We ran r2SCAN+U+rVV10 on ZnCo2Cl6 in C2/c and found that its net magnetization is 0.00 Bohr magnetons per atom. When BaInVF6 in P3m1, no. 156 (magnetic ordering: UUD) is calculated with r²SCAN, the net magnetization is 0.07 Bohr magnetons per atom. We ran r²SCAN on Zr2TiBe3Si3 in P-62m, no. 189 and found that its net magnetization is 0.00 Bohr magnetons per atom. We ran r2SCAN+U+rVV10 on Fr2LiMoBr6 in Fm-3m, no. 225 and found that its net magnetization is 0.00 Bohr magnetons per atom. We ran r2SCAN+rVV10 on MnAuSe2 in Ibam and found that its net magnetization is 0.00 Bohr magnetons per atom. We ran WC on Ni3Pd in Imm2, no. 44 and found that its net magnetization is 0.56 Bohr magnetons per atom. Experimentally, Ni0.75Pd0.25 (alloy, Fm-3m) has a saturation moment per atom of 0.59 μB. When the (100) surface of Cr3Pd7 in C2/m (13.5 Å film) is calculated with r²SCAN (remark: not the ground state), the net magnetization is 1.10 Bohr magnetons per atom. When Cs2TlCoF6 in Immm is calculated with r2SCAN+U, the net magnetization is 0.00 Bohr magnetons per atom. When Co4Pd3Pt3Ni2 in P1 is calculated with HSE, the net magnetization is 1.04 Bohr magnetons per atom. We ran r²SCAN on Co2Ni4Cu in R-3m, no. 166 (remark: the magnetic order is undecided) and found that its net magnetization is 0.93 Bohr magnetons per atom. We ran GGA-PBEsol on the (100) surface plane of KCeSe4 in P4/nbm, no. 125 (9.4 Å slab) and found that its net magnetization is 0.17 Bohr magnetons per atom. We ran r²SCAN on PaMgCSb in P4/nmm, no. 129 and found that its net magnetization is 0.00 Bohr magnetons per atom.